First-principles data

[r2SCAN] iron rhodium (FeRh) (space group No. 166): energy above the convex hull = 154 meV/atom, energy of cohesion = 5.13 eV/atom, electronic DOS g(EF) = 0.80 per eV per atom, unrenormalised electronic heat capacity coefficient = 3.76 mJ/(mol K²), theoretical density = 10.08 g/cm³
[r2SCAN] NiPd2Te2 (space group No. 72): energy above the convex hull = 21 meV/atom, energy of cohesion = 3.78 eV/atom, electronic DOS g(EF) = 0.52 per eV per atom, unrenormalised electronic heat capacity coefficient = 6.10 mJ/(mol K²), theoretical density = 9.37 g/cm³, E_form (SOC) = -0.287 eV/atom
[r2SCAN] YMgPt2 (space group No. 123): energy above the convex hull = 100 meV/atom, energy of cohesion = 5.33 eV/atom, electronic DOS g(EF) = 0.37 per eV per atom, unrenormalised electronic heat capacity coefficient = 3.52 mJ/(mol K²), theoretical density = 11.21 g/cm³, E_form (SOC) = -0.986 eV/atom
[r2SCAN] CaSc3 (space group No. 187): energy above the convex hull = 121 meV/atom, energy of cohesion = 3.42 eV/atom, electronic DOS g(EF) = 0.77 per eV per atom, unrenormalised electronic heat capacity coefficient = 7.32 mJ/(mol K²), theoretical density = 2.59 g/cm³
[r2SCAN] Ce2Ir7 (space group No. 166): energy above the convex hull = 9 meV/atom, energy of cohesion = 7.00 eV/atom, electronic DOS g(EF) = 0.90 per eV per atom, unrenormalised electronic heat capacity coefficient = 19.17 mJ/(mol K²), theoretical density = 16.99 g/cm³, E_form (SOC) = -0.587 eV/atom
[r2SCAN] Zr3TiMn8 (space group P3m1): energy above the convex hull = 2 meV/atom, energy of cohesion = 4.12 eV/atom, electronic DOS g(EF) = 0.52 per eV per atom, unrenormalised electronic heat capacity coefficient = 14.8 mJ/(mol K²), theoretical density = 6.56 g/cm³
[r2SCAN+rVV10] Ba2PtGaN (space group P21/m): energy above the convex hull = 22 meV/atom, energy of cohesion = 4.48 eV/atom, electronic DOS g(EF) = 0.24 per eV per atom, unrenormalised electronic heat capacity coefficient = 2.80 mJ/(mol K²), theoretical density = 7.83 g/cm³, E_form (SOC) = -0.782 eV/atom
[r2SCAN] MnPt5 (space group No. 12): energy above the convex hull = 42 meV/atom, energy of cohesion = 5.59 eV/atom, electronic DOS g(EF) = 1.05 per eV per atom, unrenormalised electronic heat capacity coefficient = 14.88 mJ/(mol K²), theoretical density = 18.84 g/cm³, E_form (SOC) = -0.300 eV/atom
[r2SCAN] beta-ditantalum nitride (Ta2N): energy above the convex hull = 0.0 meV/atom, energy of cohesion = 7.94 eV/atom, electronic DOS g(EF) = 0.29 per eV per atom, unrenormalised electronic heat capacity coefficient = 2.07 mJ/(mol K²), theoretical density = 15.67 g/cm³, E_form (SOC) = -1.037 eV/atom; vs observed: formation enthalpy = -270.7 kJ/mol (298.15 K, combustion bomb calorimetry); Ta2N (P63/mmc): cohesive energy = 7.98 eV per atom (atomization enthalpy at 298 K, thermochemical cycle); Ta2N (hexagonal, P63/mmc): density = 15600 kg/m³
[r2SCAN] Cu3Ag2In8 (space group Cmmm): energy above the convex hull = 73 meV/atom, energy of cohesion = 2.82 eV/atom, electronic DOS g(EF) = 0.32 per eV per atom, unrenormalised electronic heat capacity coefficient = 9.8 mJ/(mol K²), theoretical density = 8.02 g/cm³
[r2SCAN] MgPd3B (space group No. 127): energy above the convex hull = 76 meV/atom, energy of cohesion = 4.50 eV/atom, electronic DOS g(EF) = 0.37 per eV per atom, unrenormalised electronic heat capacity coefficient = 4.35 mJ/(mol K²), theoretical density = 8.32 g/cm³
[r2SCAN] Mg3ZrCu4 (space group No. 166): energy above the convex hull = 65 meV/atom, energy of cohesion = 3.38 eV/atom, electronic DOS g(EF) = 0.40 per eV per atom, unrenormalised electronic heat capacity coefficient = 7.60 mJ/(mol K²), theoretical density = 5.51 g/cm³
[r2SCAN] Sc3Mg5 (space group No. 65): energy above the convex hull = 2 meV/atom, energy of cohesion = 2.61 eV/atom, electronic DOS g(EF) = 0.76 per eV per atom, unrenormalised electronic heat capacity coefficient = 14.40 mJ/(mol K²), theoretical density = 2.31 g/cm³
[r2SCAN] Sc6Hf2Zr (space group No. 187): energy above the convex hull = 46 meV/atom, energy of cohesion = 4.69 eV/atom, electronic DOS g(EF) = 0.95 per eV per atom, unrenormalised electronic heat capacity coefficient = 20.25 mJ/(mol K²), theoretical density = 5.48 g/cm³, E_form (SOC) = 0.037 eV/atom
[r2SCAN] TiFe2Ir (space group P4/mmm): energy above the convex hull = 106 meV/atom, energy of cohesion = 5.66 eV/atom, electronic DOS g(EF) = 0.41 per eV per atom, unrenormalised electronic heat capacity coefficient = 3.84 mJ/(mol K²), theoretical density = 10.86 g/cm³, E_form (SOC) = -0.368 eV/atom
[r2SCAN] AuHfN (space group No. 59): energy above the convex hull = 39 meV/atom, energy of cohesion = 6.10 eV/atom, electronic DOS g(EF) = 0.15 per eV per atom, unrenormalised electronic heat capacity coefficient = 1.08 mJ/(mol K²), theoretical density = 13.51 g/cm³, E_form (SOC) = -1.251 eV/atom
[r2SCAN] Zr2Zn2Ga (space group No. 65): energy above the convex hull = 67 meV/atom, energy of cohesion = 3.88 eV/atom, electronic DOS g(EF) = 0.43 per eV per atom, unrenormalised electronic heat capacity coefficient = 5.05 mJ/(mol K²), theoretical density = 7.24 g/cm³
[r2SCAN] MoNi15Al4 (space group No. 123): energy above the convex hull = 1 meV/atom, energy of cohesion = 4.84 eV/atom, electronic DOS g(EF) = 0.48 per eV per atom, unrenormalised electronic heat capacity coefficient = 22.6 mJ/(mol K²), theoretical density = 8.13 g/cm³
[r2SCAN] YSc5 (space group No. 155): energy above the convex hull = 28 meV/atom, energy of cohesion = 4.02 eV/atom, electronic DOS g(EF) = 0.84 per eV per atom, unrenormalised electronic heat capacity coefficient = 11.88 mJ/(mol K²), theoretical density = 3.29 g/cm³
[r2SCAN] Mg6Ni2Sn (space group No. 71): energy above the convex hull = 58 meV/atom, energy of cohesion = 2.65 eV/atom, electronic DOS g(EF) = 0.41 per eV per atom, unrenormalised electronic heat capacity coefficient = 8.82 mJ/(mol K²), theoretical density = 3.69 g/cm³, E_form (SOC) = -0.111 eV/atom
[r2SCAN] Sc7SiS5 (space group Cmcm): energy above the convex hull = 15 meV/atom, energy of cohesion = 5.45 eV/atom, electronic DOS g(EF) = 0.63 per eV per atom, unrenormalised electronic heat capacity coefficient = 19.2 mJ/(mol K²), theoretical density = 3.48 g/cm³
[r2SCAN] EuScIn6 (space group No. 123): energy above the convex hull = 0.0 meV/atom, energy of cohesion = 3.02 eV/atom, electronic DOS g(EF) = 0.47 per eV per atom, unrenormalised electronic heat capacity coefficient = 8.88 mJ/(mol K²), theoretical density = 7.59 g/cm³
[r2SCAN] ScRh6Ir (space group No. 225): energy above the convex hull = 0.0 meV/atom, energy of cohesion = 5.86 eV/atom, electronic DOS g(EF) = 0.78 per eV per atom, unrenormalised electronic heat capacity coefficient = 14.80 mJ/(mol K²), theoretical density = 12.51 g/cm³, E_form (SOC) = -0.395 eV/atom
[r2SCAN] TaVPdAu (space group No. 99): energy above the convex hull = 28 meV/atom, energy of cohesion = 5.28 eV/atom, electronic DOS g(EF) = 0.40 per eV per atom, unrenormalised electronic heat capacity coefficient = 3.80 mJ/(mol K²), theoretical density = 13.82 g/cm³, E_form (SOC) = -0.257 eV/atom